First-principles data

Mg2Ag3Ge [P63/mmc] by r²SCAN → V$_{zz}$ at the Mg nucleus -0.86 ×10²¹ V/m², EFG asymmetry parameter η at the Mg site 0.00, magnitude of e²qQ/h at the Mg site 4.14 MHz, highest Mg NQR frequency 1.24 MHz, V$_{zz}$ at the Ag nucleus -6.02 ×10²¹ V/m², EFG asymmetry parameter η at the Ag site 0.18
CoSn-type PbRh by LAK → heat of formation -0.07 eV/atom; vs observed: formation enthalpy = -33 kJ/mol, or -0.171 eV/atom (high-temperature direct synthesis calorimetry)
SrIrGa4 [Cmcm] by r²SCAN → unscreened Drude ħω_p 4.50 eV, minimum unscreened ħω_p over polarizations 3.67 eV, ħω of the lowest plasmon 13.80 eV, LSPR quality factor −ε′/ε″ (λ = 633 nm) 0.47, α$_{s}$ (opaque sample) 33 %, luminous transmittance of a 10 nm thick film 24 %
B$_{3}$GaN$_{4}$ [No. 156] by PBEsol → heat of formation -0.81 eV/atom